B1 zirconium monocarbide / MACE-MPA-0 (machine-learned potential) (remark: without LO-TO splitting) / highest optical phonon frequency at Γ: 359 cm^-1; vs experiment: zone-centre TO phonon = 13 THz (zone-centre optical mode, TO and LO not distinguished)
beryllium-doped AlAs with a dopant concentration of 10^19.83 cm⁻³, grown at 875 °C and anion share 0.6 / VASP (PBEsol with hybrid band edges) (remark: in holes, at the solubility limit) / log10 of the maximum achievable doping in cm⁻³: 18.52
hexagonal close-packed ruthenium metal / EAM (force field) / lowest optical phonon frequency at Γ (imaginary shown as negative): 159.4 cm^-1
β-brass (CuZn) [Pm-3m, no. 221], at 12 GPa / r2SCAN / atomic volume: 11.6 Å3/atom; vs experiment: CuZn (Pm-3m) at ambient pressure: volume = 12.77 Å³/atom (diffraction)
LaScAg2 [Fm-3m], (331) surface / PBE / E_surf: 0.90 J m⁻²
cubic perovskite CsHgF3, at 5 GPa / r2SCAN / unit-cell parameter a: 4.493 Å / volumetric mass density: 7.151 g cm⁻³ / mean nearest-neighbor separation: 2.432 Å / minimum first-shell distance around F: 2.246 Å / distance from F to its farthest first-shell neighbor: 2.246 Å / volume change: -6.664 %; vs experiment: CsHgF3 (Pm-3m) at ambient pressure: a = 4.57 Å
LiNiIn2 [Fm-3m] / r2SCAN, from the optical spectrum / intraband plasma energy ħω_p: 6.77 eV
SrSi2 [R-3m] / r2SCAN / lowest optical phonon frequency at Γ (imaginary shown as negative): 129.2 cm^-1